First-principles data

Compound, Symmetry, System, Theory, Remark, Result, experiment
MAX-phase Ti2GeC, -, -, r²SCAN with the coupling to phonons, -, "Sommerfeld coefficient γ in r2SCAN, with any correction for spin-orbit coupling 5.43 mJ/(mol K²)", "Sommerfeld coefficient = 4.8 mJ/(mol K²) (at low temperatures, from the heat capacity)"
tetragonal ScRuMoO6, No. 113, -, "PET-MAD, harmonic, at constant volume, on a structure that the potential relaxed and DFT didn't", -, harmonic heat capacity at 298 K by a learned potential 170.1 J/(mol K), -
Pd8PtAl2, C2/m, -, DFT-r2SCAN, -, energy above hull 25 meV/atom; cohesive energy 4.63 eV/atom; states at Fermi level 0.58 per eV per atom; unenhanced Sommerfeld coefficient 15.0 mJ/(mol K²); density 11.33 g/cm³; formation energy with spin-orbit coupling -0.480 eV/atom, -
SrNiAs2, Cmcm, -, DFT-r2SCAN, -, energy above hull 0.0 meV/atom; cohesive energy 3.86 eV/atom; states at Fermi level 0.33 per eV per atom; unenhanced Sommerfeld coefficient 3.12 mJ/(mol K²); density 6.15 g/cm³, -
tetragonal MnCoAl, No. 129, -, PBEsol+DMFT, -, electronic heat capacity coefficient γ 32.34 mJ/(mol K²), -
orthorhombic SrIn2S4, No. 66, -, r²SCAN+rVV10, -, isochoric heat capacity (50 K) 53.9 J/(mol K); isochoric heat capacity (100 K) 103.6 J/(mol K); isochoric heat capacity (200 K) 147.0 J/(mol K); isochoric heat capacity (298 K) 161.0 J/(mol K); isochoric heat capacity (600 K) 170.8 J/(mol K); isochoric heat capacity (1000 K) 173.6 J/(mol K), -
trigonal V3Re2WP6, No. 162, -, PBEsol+DMFT, -, electronic heat capacity coefficient γ 15.54 mJ/(mol K²), -
Li-exchanged natrolite (Li2Al2Si3O10·2H2O), -, -, DFT-r2SCAN, -, isochoric heat capacity (50 K) 48 J/(mol K); isochoric heat capacity (100 K) 136 J/(mol K); isochoric heat capacity (200 K) 262 J/(mol K); isochoric heat capacity (298 K) 343 J/(mol K); isochoric heat capacity (600 K) 462 J/(mol K); isochoric heat capacity (1000 K) 513 J/(mol K), -
tetragonal Sr2AgAu2, No. 127, -, DFT-r2SCAN, -, energy above hull 42 meV/atom; cohesive energy 3.29 eV/atom; states at Fermi level 0.32 per eV per atom; unenhanced Sommerfeld coefficient 3.80 mJ/(mol K²); density 8.28 g/cm³; formation energy with spin-orbit coupling -0.623 eV/atom, -
tetragonal HfV2, No. 139, -, PBEsol+DMFT, -, electronic heat capacity coefficient γ 11.358 mJ/(mol K²), "HfV2 (Laves phase, Fd-3m): Sommerfeld coefficient = 65.1 mJ/(mol K²)"
tetragonal AlAs, No. 136, -, PET-OMAD-S (machine-learned potential), -, lowest optical phonon at the zone centre (negative if imaginary) 30.60 cm⁻¹; mean linear thermal expansion coefficient at 300 K 3.331 10⁻⁶/K; mean Grüneisen parameter at 300 K 0.396; heat capacity at constant pressure at 300 K 44.46 J/(mol K); entropy at 298.15 K 57.72 J/(mol K), "AlAs (F-43m): linear thermal expansion coefficient = 5.2 10⁻⁶/K (300 K), Grüneisen parameter = 0.66 (high-temperature value, thermal expansion), heat capacity = 46 J/(mol K) (single crystal); AlAs (cubic, F-43m): standard entropy = 60.2 J/(mol K) (298 K)"
tetragonal Zr2TiCu, No. 123, -, DFT-PBEsol, -, lowest optical phonon at the zone centre (negative if imaginary) 115.4 cm⁻¹; mean linear thermal expansion coefficient at 300 K 9.225 10⁻⁶/K; mean Grüneisen parameter at 300 K 1.440; heat capacity at constant pressure at 300 K 98.92 J/(mol K); entropy at 298.15 K 147.08 J/(mol K), -
tetragonal Mg2Ag6Zn, No. 136, -, DFT-r2SCAN, -, energy above hull 5 meV/atom; cohesive energy 2.57 eV/atom; states at Fermi level 0.23 per eV per atom; unenhanced Sommerfeld coefficient 4.95 mJ/(mol K²); density 8.24 g/cm³, -
tetragonal Ba2CoAuN, No. 123, -, PBEsol+DMFT, -, electronic heat capacity coefficient γ 31.375 mJ/(mol K²), -
orthorhombic YFe5Ga7, No. 44, -, DFT-r2SCAN, -, energy above hull 0.0 meV/atom; cohesive energy 3.91 eV/atom; states at Fermi level 0.42 per eV per atom; unenhanced Sommerfeld coefficient 12.9 mJ/(mol K²); density 7.48 g/cm³, -
rhombohedral Ca2IrAl, No. 160, -, r²SCAN+rVV10, -, energy above hull 55 meV/atom; cohesive energy 4.42 eV/atom; states at Fermi level 0.59 per eV per atom; unenhanced Sommerfeld coefficient 5.60 mJ/(mol K²); density 4.38 g/cm³; formation energy with spin-orbit coupling -0.465 eV/atom, -
orthorhombic Ni4ZnB, No. 71, -, DFT-r2SCAN, -, energy above hull 96 meV/atom; cohesive energy 4.54 eV/atom; states at Fermi level 0.50 per eV per atom; unenhanced Sommerfeld coefficient 7.02 mJ/(mol K²); density 8.46 g/cm³, -
triclinic ZnCr2F12, No. 2, -, r²SCAN+U+rVV10, -, isochoric heat capacity (50 K) 64 J/(mol K); isochoric heat capacity (100 K) 144 J/(mol K); isochoric heat capacity (200 K) 246 J/(mol K); isochoric heat capacity (298 K) 297 J/(mol K); isochoric heat capacity (600 K) 350 J/(mol K); isochoric heat capacity (1000 K) 364 J/(mol K), -
tetragonal Ru5Ir4, No. 139, "(100) facet, 8.0 Å thick layer", PBEsol+DMFT, -, electronic heat capacity coefficient γ 39.114 mJ/(mol K²), -
La2CoAgN, P4/mmm, -, DFT-r2SCAN, -, energy above hull 93 meV/atom; cohesive energy 4.68 eV/atom; states at Fermi level 0.60 per eV per atom; unenhanced Sommerfeld coefficient 7.05 mJ/(mol K²); density 7.37 g/cm³, -
tetragonal Y2ScP2, No. 127, -, DFT-r2SCAN, -, energy above hull 71 meV/atom; cohesive energy 5.23 eV/atom; states at Fermi level 0.77 per eV per atom; unenhanced Sommerfeld coefficient 9.10 mJ/(mol K²); density 4.46 g/cm³, -
melt-quenched amorphous InZnGeOx (In:Zn:Ge = 77:13:10), -, -, r²SCAN+rVV10, a learned potential made the glass, vibrational entropy at 300 K 2.68 k_B per atom; zero-point energy 61.6 meV/atom, -
Tl2AgMnCl6, I4/m, -, r²SCAN+U+rVV10, -, energy above hull 11 meV/atom; states at Fermi level 0.12 per eV per atom; unenhanced Sommerfeld coefficient 2.7 mJ/(mol K²); density 5.25 g/cm³; formation energy with spin-orbit coupling -1.113 eV/atom, -
orthorhombic Hf2Nb2CN3, No. 65, -, PBEsol+DMFT, -, electronic heat capacity coefficient γ 6.896 mJ/(mol K²), -
rhombohedral Hf2VAl3, No. 166, -, DFT-r2SCAN, -, energy above hull 0.0 meV/atom; cohesive energy 5.18 eV/atom; states at Fermi level 0.26 per eV per atom; unenhanced Sommerfeld coefficient 3.66 mJ/(mol K²); density 7.80 g/cm³; formation energy with spin-orbit coupling -0.487 eV/atom, -
a-Zr–Nb (54 at.% Zr and 46 at.% Nb), -, -, DFT-r2SCAN, a learned potential made the glass; some cells are partly ordered, vibrational entropy at 300 K 4.65 k_B per atom; zero-point energy 25.1 meV/atom, -
triclinic Ni13As2, No. 2, -, DFT-r2SCAN, -, energy above hull 73 meV/atom; cohesive energy 4.44 eV/atom; states at Fermi level 1.12 per eV per atom; unenhanced Sommerfeld coefficient 39.8 mJ/(mol K²); density 9.21 g/cm³, -
tetragonal ordered BaAu2In0.5Al1.5, No. 115, -, DFT-r2SCAN, -, energy above hull 62 meV/atom; cohesive energy 3.73 eV/atom; states at Fermi level 0.58 per eV per atom; unenhanced Sommerfeld coefficient 6.80 mJ/(mol K²); density 8.86 g/cm³; formation energy with spin-orbit coupling -0.658 eV/atom, -
AgCu2F4, P-42m, at 1 GPa, PBEsol+DMFT, -, electronic heat capacity coefficient γ 63.049 mJ/(mol K²), -
tetragonal VRh4Zn2Ga, No. 123, -, DFT-r2SCAN, -, energy above hull 0.0 meV/atom; cohesive energy 4.63 eV/atom; states at Fermi level 0.31 per eV per atom; unenhanced Sommerfeld coefficient 5.84 mJ/(mol K²); density 10.33 g/cm³, -
ZrV5N6, P-3m1, on the lattice of ZrTi5N6, PBEsol+DMFT, -, electronic heat capacity coefficient γ 43.27 mJ/(mol K²), -
orthorhombic ordered BeCdSe0.5Te1.5, No. 42, -, DFT-PBEsol, -, lowest optical phonon at the zone centre (negative if imaginary) 60.58 cm⁻¹; mean electronic relative permittivity 8.108; mean linear thermal expansion coefficient at 300 K 7.247 10⁻⁶/K; mean Grüneisen parameter at 300 K 0.792; heat capacity at constant pressure at 300 K 91.44 J/(mol K); entropy at 298.15 K 144.56 J/(mol K), -